Co$_2$NiSb$_3$YZr$_2$ (space group Imm2) was studied in r2SCAN, where its κ$_L$ along a at room temperature (BTE, r2SCAN) equals 12.41 W/(m K), its lattice contribution to the thermal conductivity along b at room temperature (Boltzmann transport, r2SCAN meta-GGA) equals 9.86 W/(m K), its lattice thermal conductivity along the c axis at room temperature (BTE, r2SCAN) equals 12.34 W/(m K), its phonon MFP at 50% of cumulative κ$_L$ at room temperature from the Boltzmann transport equation with r2SCAN equals 29.3 nm, its mean κ$_{lat}$ at room temperature with no phonon–isotope scattering (r2SCAN phonon BTE) equals 11.81 W/(m K) and its τ$_{4ph}$⁻¹/τ$_{tot}$⁻¹ for heat-carrying modes (r2SCAN-BTE, T = 300 K) equals 4.9 %.

KNbMo2Si6N12 (space group R32) was studied in r2SCAN, where its κ$_L$ along a at room temperature (BTE, r2SCAN) equals 92.34 W/(m K), its lattice contribution to the thermal conductivity along b at room temperature (Boltzmann transport, r2SCAN meta-GGA) equals 92.34 W/(m K), its lattice thermal conductivity along the c axis at room temperature (BTE, r2SCAN) equals 1.94 W/(m K), its phonon MFP at 50% of cumulative κ$_L$ at room temperature from the Boltzmann transport equation with r2SCAN equals 77.3 nm, its mean κ$_{lat}$ at room temperature with no phonon–isotope scattering (r2SCAN phonon BTE) equals 69.45 W/(m K) and its τ$_{4ph}$⁻¹/τ$_{tot}$⁻¹ for heat-carrying modes (r2SCAN-BTE, T = 300 K) equals 5.7 %.

Be$_2$Cl$_6$Mg (space group I$\bar{4}$2d) was studied in r2SCAN, where its κ$_L$ along a at room temperature (BTE, r2SCAN) equals 1.26 W/(m K), its lattice contribution to the thermal conductivity along b at room temperature (Boltzmann transport, r2SCAN meta-GGA) equals 1.26 W/(m K), its lattice thermal conductivity along the c axis at room temperature (BTE, r2SCAN) equals 1.13 W/(m K), its phonon MFP at 50% of cumulative κ$_L$ at room temperature from the Boltzmann transport equation with r2SCAN equals 8.7 nm, its mean κ$_{lat}$ at room temperature with no phonon–isotope scattering (r2SCAN phonon BTE) equals 1.23 W/(m K) and its τ$_{4ph}$⁻¹/τ$_{tot}$⁻¹ for heat-carrying modes (r2SCAN-BTE, T = 300 K) equals 27.0 %.

thorium oxide telluride (space group P4/nmm) was studied in r²SCAN+rVV10, where its κ$_L$ along a at room temperature (BTE, r2SCAN) equals 6.79 W/(m K), its lattice contribution to the thermal conductivity along b at room temperature (Boltzmann transport, r2SCAN meta-GGA) equals 6.79 W/(m K), its lattice thermal conductivity along the c axis at room temperature (BTE, r2SCAN) equals 2.39 W/(m K), its phonon MFP at 50% of cumulative κ$_L$ at room temperature from the Boltzmann transport equation with r2SCAN equals 16.1 nm, its mean κ$_{lat}$ at room temperature with no phonon–isotope scattering (r2SCAN phonon BTE) equals 5.54 W/(m K) and its τ$_{4ph}$⁻¹/τ$_{tot}$⁻¹ for heat-carrying modes (r2SCAN-BTE, T = 300 K) equals 7.0 %.

As$_{12}$Fe$_3$RhY (space group P2/c) was studied in r2SCAN, where its κ$_L$ along a at room temperature (BTE, r2SCAN) equals 2.00 W/(m K), its lattice contribution to the thermal conductivity along b at room temperature (Boltzmann transport, r2SCAN meta-GGA) equals 1.93 W/(m K), its lattice thermal conductivity along the c axis at room temperature (BTE, r2SCAN) equals 2.02 W/(m K), its phonon MFP at 50% of cumulative κ$_L$ at room temperature from the Boltzmann transport equation with r2SCAN equals 5.6 nm, its mean κ$_{lat}$ at room temperature with no phonon–isotope scattering (r2SCAN phonon BTE) equals 1.99 W/(m K) and its τ$_{4ph}$⁻¹/τ$_{tot}$⁻¹ for heat-carrying modes (r2SCAN-BTE, T = 300 K) equals 10.7 %.

Within r2SCAN, strontium samarium oxide (space group Fd$\bar{3}$m) is found to have a κ$_L$ along a at room temperature (BTE, r2SCAN) of 11.65 W/(m K), a lattice contribution to the thermal conductivity along b at room temperature (Boltzmann transport, r2SCAN meta-GGA) of 11.65 W/(m K), a lattice thermal conductivity along the c axis at room temperature (BTE, r2SCAN) of 11.65 W/(m K), a phonon MFP at 50% of cumulative κ$_L$ at room temperature from the Boltzmann transport equation with r2SCAN of 136.2 nm, a mean κ$_{lat}$ at room temperature with no phonon–isotope scattering (r2SCAN phonon BTE) of 11.87 W/(m K) and a τ$_{4ph}$⁻¹/τ$_{tot}$⁻¹ for heat-carrying modes (r2SCAN-BTE, T = 300 K) of 4.0 %.

Within r2SCAN, InLiPtTi (space group F$\bar{4}$3m) (remark: without scattering by electrons) is found to have a κ$_L$ along a at room temperature (BTE, r2SCAN) of 1.62 W/(m K), a lattice contribution to the thermal conductivity along b at room temperature (Boltzmann transport, r2SCAN meta-GGA) of 1.62 W/(m K), a lattice thermal conductivity along the c axis at room temperature (BTE, r2SCAN) of 1.62 W/(m K), a mean κ$_{lat}$ at room temperature with no phonon–isotope scattering (r2SCAN phonon BTE) of 1.69 W/(m K) and a phonon thermal conductivity κ$_{ph}$ in the direction where it is highest, from the Boltzmann equation with r2SCAN at room temperature of 1.62 W/(m K).

As measured, AlTaO4 (C2/m) has a thermal conductivity of 3.9 W/(m K) (polycrystal, 94.5% dense, 298 K, laser flash with DSC heat capacity). aluminium tantalate (space group C2/m) was studied in r2SCAN, where its κ$_L$ along a at room temperature (BTE, r2SCAN) equals 15.01 W/(m K), its lattice contribution to the thermal conductivity along b at room temperature (Boltzmann transport, r2SCAN meta-GGA) equals 23.00 W/(m K), its lattice thermal conductivity along the c axis at room temperature (BTE, r2SCAN) equals 15.43 W/(m K), its phonon MFP at 50% of cumulative κ$_L$ at room temperature from the Boltzmann transport equation with r2SCAN equals 101.0 nm, its mean κ$_{lat}$ at room temperature with no phonon–isotope scattering (r2SCAN phonon BTE) equals 17.85 W/(m K) and its τ$_{4ph}$⁻¹/τ$_{tot}$⁻¹ for heat-carrying modes (r2SCAN-BTE, T = 300 K) equals 3.0 %.

Within r2SCAN, CdS$_4$Sc$_2$ thiospinel is found to have a κ$_L$ along a at room temperature (BTE, r2SCAN) of 6.74 W/(m K), a lattice contribution to the thermal conductivity along b at room temperature (Boltzmann transport, r2SCAN meta-GGA) of 6.74 W/(m K), a lattice thermal conductivity along the c axis at room temperature (BTE, r2SCAN) of 6.74 W/(m K), a phonon MFP at 50% of cumulative κ$_L$ at room temperature from the Boltzmann transport equation with r2SCAN of 112.3 nm, a mean κ$_{lat}$ at room temperature with no phonon–isotope scattering (r2SCAN phonon BTE) of 6.79 W/(m K) and a τ$_{4ph}$⁻¹/τ$_{tot}$⁻¹ for heat-carrying modes (r2SCAN-BTE, T = 300 K) of 7.6 %.

Within r2SCAN, CuLiO (space group I4/mmm) is found to have a κ$_L$ along a at room temperature (BTE, r2SCAN) of 8.23 W/(m K), a lattice contribution to the thermal conductivity along b at room temperature (Boltzmann transport, r2SCAN meta-GGA) of 8.23 W/(m K), a lattice thermal conductivity along the c axis at room temperature (BTE, r2SCAN) of 6.67 W/(m K), a phonon MFP at 50% of cumulative κ$_L$ at room temperature from the Boltzmann transport equation with r2SCAN of 49.9 nm, a mean κ$_{lat}$ at room temperature with no phonon–isotope scattering (r2SCAN phonon BTE) of 7.82 W/(m K) and a τ$_{4ph}$⁻¹/τ$_{tot}$⁻¹ for heat-carrying modes (r2SCAN-BTE, T = 300 K) of 14.3 %.

Y2Te3 (space group Fddd) was studied in r2SCAN, where its κ$_L$ along a at room temperature (BTE, r2SCAN) equals 2.60 W/(m K), its lattice contribution to the thermal conductivity along b at room temperature (Boltzmann transport, r2SCAN meta-GGA) equals 2.78 W/(m K), its lattice thermal conductivity along the c axis at room temperature (BTE, r2SCAN) equals 2.54 W/(m K), its phonon MFP at 50% of cumulative κ$_L$ at room temperature from the Boltzmann transport equation with r2SCAN equals 70.7 nm, its mean κ$_{lat}$ at room temperature with no phonon–isotope scattering (r2SCAN phonon BTE) equals 2.66 W/(m K) and its τ$_{4ph}$⁻¹/τ$_{tot}$⁻¹ for heat-carrying modes (r2SCAN-BTE, T = 300 K) equals 5.0 %.

When SiC (F-43m) is measured, the thermal conductivity is 5 W/(cm K), or 500 W/(m K) (β (cubic, 3C)) and the thermal conductivity is 4.9 W/(cm K) (β). 3C-carborundum was studied in r2SCAN, where its κ$_L$ along a at room temperature (BTE, r2SCAN) equals 491.53 W/(m K), its lattice contribution to the thermal conductivity along b at room temperature (Boltzmann transport, r2SCAN meta-GGA) equals 491.53 W/(m K), its lattice thermal conductivity along the c axis at room temperature (BTE, r2SCAN) equals 491.53 W/(m K), its phonon MFP at 50% of cumulative κ$_L$ at room temperature from the Boltzmann transport equation with r2SCAN equals 514.3 nm, its mean κ$_{lat}$ at room temperature with no phonon–isotope scattering (r2SCAN phonon BTE) equals 571.80 W/(m K) and its τ$_{4ph}$⁻¹/τ$_{tot}$⁻¹ for heat-carrying modes (r2SCAN-BTE, T = 300 K) equals 1.0 %.

ordered Bi$_2$Te$_{2.5}$S$_{0.5}$ (space group Cm) was studied in r²SCAN+rVV10, where its κ$_L$ along a at room temperature (BTE, r2SCAN) equals 0.48 W/(m K), its lattice contribution to the thermal conductivity along b at room temperature (Boltzmann transport, r2SCAN meta-GGA) equals 1.41 W/(m K), its lattice thermal conductivity along the c axis at room temperature (BTE, r2SCAN) equals 1.32 W/(m K), its phonon MFP at 50% of cumulative κ$_L$ at room temperature from the Boltzmann transport equation with r2SCAN equals 28.5 nm, its mean κ$_{lat}$ at room temperature with no phonon–isotope scattering (r2SCAN phonon BTE) equals 1.07 W/(m K) and its τ$_{4ph}$⁻¹/τ$_{tot}$⁻¹ for heat-carrying modes (r2SCAN-BTE, T = 300 K) equals 9.3 %.

InSbSe$_4$ (space group P2/m) was studied in r²SCAN+rVV10 (remark: without scattering by electrons), where its κ$_L$ along a at room temperature (BTE, r2SCAN) equals 5.72 W/(m K), its lattice contribution to the thermal conductivity along b at room temperature (Boltzmann transport, r2SCAN meta-GGA) equals 6.81 W/(m K), its lattice thermal conductivity along the c axis at room temperature (BTE, r2SCAN) equals 1.09 W/(m K), its mean κ$_{lat}$ at room temperature with no phonon–isotope scattering (r2SCAN phonon BTE) equals 4.58 W/(m K) and its phonon thermal conductivity κ$_{ph}$ in the direction where it is highest, from the Boltzmann equation with r2SCAN at room temperature equals 6.81 W/(m K).

Within r2SCAN, AgIn$_5$Se$_8$ (space group P$\bar{4}$2m) is found to have a κ$_L$ along a at room temperature (BTE, r2SCAN) of 2.55 W/(m K), a lattice contribution to the thermal conductivity along b at room temperature (Boltzmann transport, r2SCAN meta-GGA) of 2.55 W/(m K), a lattice thermal conductivity along the c axis at room temperature (BTE, r2SCAN) of 1.03 W/(m K), a phonon MFP at 50% of cumulative κ$_L$ at room temperature from the Boltzmann transport equation with r2SCAN of 33.7 nm, a mean κ$_{lat}$ at room temperature with no phonon–isotope scattering (r2SCAN phonon BTE) of 2.06 W/(m K) and a τ$_{4ph}$⁻¹/τ$_{tot}$⁻¹ for heat-carrying modes (r2SCAN-BTE, T = 300 K) of 20.6 %.

Within r2SCAN, CaCoIO$_6$ (space group P312) is found to have a κ$_L$ along a at room temperature (BTE, r2SCAN) of 18.34 W/(m K), a lattice contribution to the thermal conductivity along b at room temperature (Boltzmann transport, r2SCAN meta-GGA) of 18.34 W/(m K), a lattice thermal conductivity along the c axis at room temperature (BTE, r2SCAN) of 6.26 W/(m K), a phonon MFP at 50% of cumulative κ$_L$ at room temperature from the Boltzmann transport equation with r2SCAN of 39.6 nm, a mean κ$_{lat}$ at room temperature with no phonon–isotope scattering (r2SCAN phonon BTE) of 14.40 W/(m K) and a τ$_{4ph}$⁻¹/τ$_{tot}$⁻¹ for heat-carrying modes (r2SCAN-BTE, T = 300 K) of 3.4 %.

In experiments on Bi2TeSe2 (R-3m), the thermal conductivity is 1.45 W/(m K) (total, n-type). Within r²SCAN+rVV10, skippenite (Bi2TeSe2) (space group R-3m) is found to have a κ$_L$ along a at room temperature (BTE, r2SCAN) of 2.17 W/(m K), a lattice contribution to the thermal conductivity along b at room temperature (Boltzmann transport, r2SCAN meta-GGA) of 2.17 W/(m K), a lattice thermal conductivity along the c axis at room temperature (BTE, r2SCAN) of 0.79 W/(m K), a phonon MFP at 50% of cumulative κ$_L$ at room temperature from the Boltzmann transport equation with r2SCAN of 23.2 nm, a mean κ$_{lat}$ at room temperature with no phonon–isotope scattering (r2SCAN phonon BTE) of 1.72 W/(m K) and a τ$_{4ph}$⁻¹/τ$_{tot}$⁻¹ for heat-carrying modes (r2SCAN-BTE, T = 300 K) of 7.4 %.

AlCsO$_8$Se$_2$ (space group P$\bar{3}$) was studied in r2SCAN, where its κ$_L$ along a at room temperature (BTE, r2SCAN) equals 2.71 W/(m K), its lattice contribution to the thermal conductivity along b at room temperature (Boltzmann transport, r2SCAN meta-GGA) equals 2.71 W/(m K), its lattice thermal conductivity along the c axis at room temperature (BTE, r2SCAN) equals 0.95 W/(m K), its phonon MFP at 50% of cumulative κ$_L$ at room temperature from the Boltzmann transport equation with r2SCAN equals 6.4 nm, its mean κ$_{lat}$ at room temperature with no phonon–isotope scattering (r2SCAN phonon BTE) equals 2.13 W/(m K) and its τ$_{4ph}$⁻¹/τ$_{tot}$⁻¹ for heat-carrying modes (r2SCAN-BTE, T = 300 K) equals 13.0 %.

Within r2SCAN, spinel magnesium orthogermanate is found to have a κ$_L$ along a at room temperature (BTE, r2SCAN) of 34.25 W/(m K), a lattice contribution to the thermal conductivity along b at room temperature (Boltzmann transport, r2SCAN meta-GGA) of 34.25 W/(m K), a lattice thermal conductivity along the c axis at room temperature (BTE, r2SCAN) of 34.25 W/(m K), a phonon MFP at 50% of cumulative κ$_L$ at room temperature from the Boltzmann transport equation with r2SCAN of 116.6 nm, a mean κ$_{lat}$ at room temperature with no phonon–isotope scattering (r2SCAN phonon BTE) of 35.78 W/(m K) and a τ$_{4ph}$⁻¹/τ$_{tot}$⁻¹ for heat-carrying modes (r2SCAN-BTE, T = 300 K) of 2.6 %.

Cu$_2$SiTe$_3$ (space group Cc) was studied in r²SCAN+rVV10, where its κ$_L$ along a at room temperature (BTE, r2SCAN) equals 7.17 W/(m K), its lattice contribution to the thermal conductivity along b at room temperature (Boltzmann transport, r2SCAN meta-GGA) equals 6.73 W/(m K), its lattice thermal conductivity along the c axis at room temperature (BTE, r2SCAN) equals 6.94 W/(m K), its phonon MFP at 50% of cumulative κ$_L$ at room temperature from the Boltzmann transport equation with r2SCAN equals 148.7 nm, its mean κ$_{lat}$ at room temperature with no phonon–isotope scattering (r2SCAN phonon BTE) equals 7.04 W/(m K) and its τ$_{4ph}$⁻¹/τ$_{tot}$⁻¹ for heat-carrying modes (r2SCAN-BTE, T = 300 K) equals 13.5 %.

FMg$_2$N (space group I4$_1$/amd) was studied in r2SCAN, where its κ$_L$ along a at room temperature (BTE, r2SCAN) equals 15.94 W/(m K), its lattice contribution to the thermal conductivity along b at room temperature (Boltzmann transport, r2SCAN meta-GGA) equals 15.94 W/(m K), its lattice thermal conductivity along the c axis at room temperature (BTE, r2SCAN) equals 10.97 W/(m K), its phonon MFP at 50% of cumulative κ$_L$ at room temperature from the Boltzmann transport equation with r2SCAN equals 55.0 nm, its mean κ$_{lat}$ at room temperature with no phonon–isotope scattering (r2SCAN phonon BTE) equals 14.58 W/(m K) and its τ$_{4ph}$⁻¹/τ$_{tot}$⁻¹ for heat-carrying modes (r2SCAN-BTE, T = 300 K) equals 17.2 %.

Within r2SCAN, Ag$_3$Ga$_3$Se$_8$Si (space group P$\bar{4}$) is found to have a κ$_L$ along a at room temperature (BTE, r2SCAN) of 0.87 W/(m K), a lattice contribution to the thermal conductivity along b at room temperature (Boltzmann transport, r2SCAN meta-GGA) of 0.87 W/(m K), a lattice thermal conductivity along the c axis at room temperature (BTE, r2SCAN) of 0.72 W/(m K), a phonon MFP at 50% of cumulative κ$_L$ at room temperature from the Boltzmann transport equation with r2SCAN of 37.3 nm, a mean κ$_{lat}$ at room temperature with no phonon–isotope scattering (r2SCAN phonon BTE) of 0.82 W/(m K) and a τ$_{4ph}$⁻¹/τ$_{tot}$⁻¹ for heat-carrying modes (r2SCAN-BTE, T = 300 K) of 24.3 %.

CaGaGeH (space group P3m1) was studied in r²SCAN+rVV10, where its κ$_L$ along a at room temperature (BTE, r2SCAN) equals 6.90 W/(m K), its lattice contribution to the thermal conductivity along b at room temperature (Boltzmann transport, r2SCAN meta-GGA) equals 6.90 W/(m K), its lattice thermal conductivity along the c axis at room temperature (BTE, r2SCAN) equals 4.32 W/(m K), its phonon MFP at 50% of cumulative κ$_L$ at room temperature from the Boltzmann transport equation with r2SCAN equals 23.6 nm, its mean κ$_{lat}$ at room temperature with no phonon–isotope scattering (r2SCAN phonon BTE) equals 6.25 W/(m K) and its τ$_{4ph}$⁻¹/τ$_{tot}$⁻¹ for heat-carrying modes (r2SCAN-BTE, T = 300 K) equals 8.2 %.